DFT results

Compound	Symmetry	System	observed	Theory	Remark	Result
V3CAs	Cmcm	-	-	r²SCAN	-	solar-weighted absorptance of a planar surface 41 %; −ε′/ε″ (532 nm) 0.18; reflectivity R(λ = 532 nm) 55 %; visible light transmittance of a film 10 nm thick 22 %; reflectance difference between polarizations at 532 nm 7 points; principal plasma energy ratio ħω_p,mid/ħω_p,max 0.97
beta-elemental tin	I4_1/amd, tetragonal	at p = 4.5 GPa	Sn (I41/amd) at ambient pressure: volume = 27.06 Å³/atom (298 K, diffraction)	PET-MAD-S 1.6 (machine-learned potential)	-	atomic volume 25.5 A^3/atom
zinc(II) sulfide	F-43m, cubic	constrained to the ZnSe lattice	unstrained ZnS (cubic, F-43m): band gap = 3.68 eV (298 K)	PBE	-	calculated bandgap energy 1.37 eV
NaBaNbBiO6	F-43m, cubic	at p = 16 GPa	-	r²SCAN	-	atomic volume 13.4 A^3/atom
LiWO3	R3c, rhombohedral	-	-	r²SCAN	-	magnetic moment 0.00 Bohr magnetons per atom
LuGa2AlO6	Cm, monoclinic	-	-	revPBE	-	calculated Eg^dir 2.847 eV
phase III nitrate of potash	-	at p = 16 GPa	KNO3 (R3m) at ambient pressure: volume = 15.53 Å³/atom (298 K, diffraction)	PBEsol	-	atomic volume 10.4 A^3/atom
ScGaN2	R-3m, rhombohedral	-	-	PBEsol+SOC	doubtful: it includes the strain energy of another functional's geometry	formation energy -1.10 eV/atom
BaYSi4	P6/mmm, hexagonal	-	-	PBE	-	calculated density 4.25 g cm⁻³; signed distance to the hull of all other phases (positive above) 60 meV per atom; E_coh per atom 4.49 eV/atom; density of states at the Fermi level 0.51 per eV per atom
Na2SnS3	C2/m	-	-	PBE	-	magnetic moment 0.00 Bohr magnetons per atom
KZnAs	P6_3/mmc, hexagonal	-	-	PET-OMAD-S (machine-learned potential)	-	formation energy -0.45 eV/atom
bismuth trisulfide	R-3m, rhombohedral	-	-	r2SCAN+D4	-	exfoliation energy (E_exf) 14.6 meV Å⁻²
Cu2TiTe3	C2/m, monoclinic	-	-	r2SCAN+rVV10	-	formation energy -0.48 eV/atom
Rh3Sn	Pm-3m, cubic	-	-	PBE	-	formation energy -0.22 eV/atom
Fr2PoI4Br2	I4/mmm, tetragonal	-	-	r2SCAN, harmonic	-	r2SCAN frequency of the lowest optical mode at Γ (negative values denote imaginary frequencies) -6 cm-1; frequency of the top phonon branch at Γ at the r2SCAN level, ignoring LO-TO splitting 165 cm-1; r2SCAN frequency of the softest cell-doubling mode (imaginary shown as negative) 15 cm-1; highest lattice vibrational frequency from the r2SCAN meta-GGA 185 cm-1
SnPtS2Se2	C2/m, monoclinic	2D sheet, thickness 1 layer	-	PBE+D3(BJ)	-	cleaving energy 0.36 J/m2